Q: What does r²SCAN give for a neutral oxygen interstitial (O(i)) in orthorhombic LaCuO3 in Imma (40-atom cell)?
A: The near-Fermi-level density of states (DOS, window half-width ≈ 0.4 eV) is 0.362 states/eV per atom.

Task: estimate the HSE06+D3 result for HRhS2 in Pmn21 (+2% biaxial strain in the (010) plane).
Answer: calculated smallest direct gap 1.673 eV, energy difference ΔE with respect to the unstrained lattice 7.375 meV per atom and mean in-plane stress σ_∥ (positive = tensile) 3.744 GPa

Task: estimate the r²SCAN result for delta-AlO(OH) in Pmn21.
Answer: F_vib(50 K) 147 meV per atom, F_vib(100 K) 147 meV per atom, F_vib(200 K) 145 meV per atom, F_vib(298 K) 138 meV per atom, F_vib(600 K) 94 meV per atom and F_vib(1000 K) -11 meV per atom

Q: What does HSE give for carbon at the oxygen position (CO) in Zr–Al–O glass (18.2 at.% Zr, 18.2 at.% Al and 63.6 at.% O) (remark: this method failed its lab check; a learned potential made the glass)?
A: The site-to-site standard deviation of the ε(0/-2) transition level relative to the valence band maximum is 0.47 eV, the site-to-site standard deviation of the ε(+2/-1) transition level relative to the valence band maximum is 0.28 eV and the site-to-site standard deviation of the ε(+1/-2) transition level relative to the valence band maximum is 0.32 eV.

Task: estimate the r²SCAN result for orthorhombic IrIn4S in Imma.
Answer: plasma energy 3.35 eV, Fermi velocity v_F (rms) 5.85 ×10⁵ m/s, resistivity–mean free path product (ρλ) 27.1 ×10⁻¹⁶ Ω m², min. plasma freq. 3.31 eV, maximum plasma energy ħω_p 3.41 eV and resistivity–mean free path product along the best axis 25.6 ×10⁻¹⁶ Ω m²

Q: What does r²SCAN give for Ti2Ta3Nb2 in C2/m?
A: The single-crystal elastic constant C44 is 40.0 GPa, the single-crystal elastic constant C55 is 48.6 GPa, the single-crystal elastic constant C66 is 39.9 GPa, the single-crystal elastic constant C15 is 9.2 GPa, the single-crystal elastic constant C25 is -1.9 GPa and the single-crystal elastic constant C35 is -2.1 GPa.

Q: What does r2SCAN+rVV10 give for Cu2PtBr5 in P1?
A: The ΔH_f is -0.31 eV per atom.

Q: What does r2SCANh give for monoclinic Ca2LaYAg2Te6 in C2/m?
A: The calculated VBM–CBM gap is 1.68 eV.

Q: What does r²SCAN give for cubic Ce2Rh6H in Fm-3m?
A: The interband imaginary permittivity ε″ at 3 eV is 24 and the interband imaginary permittivity ε″ at 5 eV is 20.

Q: What does r²SCAN give for trigonal ZnS in P3m1?
A: The directionally averaged linear thermal expansion coefficient α_L at 1300 K is 7.5 ×10⁻⁶ K⁻¹.

Q: What does r2SCAN+rVV10 give for Si0.72La0.28O1.86 glass (remark: a learned potential made the glass)?
A: The density is 3.58 g/cm³.

Task: estimate the PET-OMat-S (machine-learned potential) result for tetragonal Mg2CdZnO4 in P-4m2 (at 2 GPa).
Answer: V/N 13.1 Å³ per atom

Q: What does r²SCAN give for AlB2-type ZrB2 in P6/mmm (+1.5% shear strain between [0001] and [1-100])?
A: The lowest zone-centre optic mode frequency (negative when imaginary) is 445.0 cm⁻¹, the electron-phonon coupling parameter is 0.126 and the electron MFP at 300 K is 46.69 nm.

Task: estimate the r2SCANh result for rhombohedral Ba3Sm2O6 in R-3c.
Answer: V/N 18.6 Å³ per atom

Task: estimate the HSE result for Y4TeSe2S in P2/m.
Answer: calculated VBM–CBM gap 0.00 eV

Task: estimate the r²SCAN result for the (116) face of tetragonal MnCu3 in I4/mmm.
Answer: surface energy 1.68 J m-2

Q: What does r2SCAN+D3(BJ) give for triclinic C20H10N4O2 in P-1 (at 4 GPa)?
A: The hole effective mass m_h* harmonically averaged over directions is 2.335 m0.

Task: estimate the PBEsol with spin–orbit coupling result for tetragonal ScAu4 in I4/m.
Answer: ħω_p 4.4 eV, ⟨v_F²⟩^(1/2) 0.67 ×10⁶ m/s, Allen–Dynes logarithmically averaged phonon energy 11 meV, α²F(ω)/ω-weighted RMS phonon energy 15 meV, λ⟨ω²⟩ 40 meV² and phonon energy ħω where cumulative λ(ω) reaches λ/2 9.9 meV

In experiments on unstrained Cu3AsS4 (Pmn21), the volume is 18.27 Å³/atom (diffraction).
Task: estimate the r²SCAN result for cubic Cu3AsS4 in P-43m (-1% biaxial strain in the (111) plane).
Answer: V/N 17.9 Å³ per atom

Q: What does r2SCAN+rVV10 with HSE06 band edges give for the Sr(001)/CaF2(111) (fluorite type) interface?
A: The n-type Schottky barrier height is 1.56 eV.

Task: estimate the r2SCAN+rVV10 and r2SCAN result for orthorhombic CsDyZnSe3 in Cmcm.
Answer: average ħω_LO 22 meV

Q: What does r2SCAN+SOC give for tetragonal Mg4LaGa3 in P4/mmm?
A: The near-Fermi-level density of states (DOS, window half-width ≈ 0.2 eV) is 0.348 states/eV per atom.

Q: What does r2SCAN+rVV10 give for tetradymite (Bi2Te2S) in R-3m (-2% uniaxial strain along [11-20])?
A: The lowest zone-centre optic mode frequency (negative when imaginary) is 35.98 cm⁻¹.

Q: What does r²SCAN give for triclinic Bi2O3(SeO4) in P1?
A: The B_0 is 49 GPa.

Q: What does GGA-PBEsol give for the (11-20) surface of MnRh3Ga2 in P-3m1 (6.3 Å film)?
A: The net magnetic moment μ is 0.71 μB per atom.

Task: estimate the GGA-PBEsol result for tetragonal Fe7Pt2Ni5 in P4/mmm.
Answer: cell parameter a 2.568 Å, unit-cell parameter c 24.84 Å, density 10.90 g/cm³ and ⟨d_NN⟩ 2.501 Å

Task: estimate the r²SCAN result for hexagonal Hf2ZrZn6 in P6/mmm (remark: metallic, and in good metals electrons carry most of the heat).
Answer: Pugh's ratio B/G 1.55, speed of longitudinal sound waves 4.90 km/s, transverse sound velocity 2.88 km/s, mean sound velocity v_m 3.20 km/s, Debye temperature 372 K and minimal lattice thermal conductivity (k_min) 0.91 W/(m K)

Q: What does r2SCAN with HSE06 band edges give for the ScGa/SiGe(110) interface (remark: this method failed its lab check)?
A: The n-type Schottky barrier height is 0.52 eV and the p-type Schottky barrier height is 0.51 eV.

Q: What does GW (G₀W₀@HSE06) give for tetragonal Ag3AsSe4 in I-42m?
A: The quasiparticle weight at the valence band maximum is 0.74 and the quasiparticle renormalization factor Z at the CBM is 0.76.

Task: estimate the r2SCAN with spin–orbit coupling result for Pb2OF2 in P42/nmc.
Answer: r²SCAN bandgap including SOC 3.15 eV

Q: What does r2SCAN+rVV10 with HSE06 band edges give for a vacancy on the tellurium sublattice (VTe) in tetragonal ordered Mg0.5Zn0.5Te in I-42d (in the growth that favours it most) (remark: further charges may be stable)?
A: The midgap formation energy is 2.79 eV.

Q: What does HSE06 with spin–orbit coupling give for holes in BaSr2Hf2O7 in I4/mmm?
A: The thermoelectric power at 900 K and a carrier density of 1e+18 cm⁻³ is 810 μV K⁻¹, the thermoelectric power at 900 K and a carrier density of 1e+19 cm⁻³ is 611 μV K⁻¹, the thermoelectric power at 900 K and a carrier density of 1e+20 cm⁻³ is 414 μV K⁻¹ and the thermoelectric power at 900 K and a carrier density of 1e+21 cm⁻³ is 229 μV K⁻¹.